1. ZrTa7 (P4/mmm, tetragonal): HSE mean atomic volume 18.7 Å³/atom
2. K2CrO3(SO4) (P2_1/c, monoclinic): r²SCAN mean atomic volume 15.8 Å³/atom
3. C14H10N2 (P21/c), at 0.5 GPa: rVV10 mean atomic volume 8.7 Å³/atom [expt.: C14H10N2 (P21/c) at ambient pressure: volume 9.51 Å³/atom (296 K, diffraction)]
4. Ir7Sn (Fm-3m, cubic): PET-MAD-S 1.6 (machine-learned potential) mean atomic volume 14.7 Å³/atom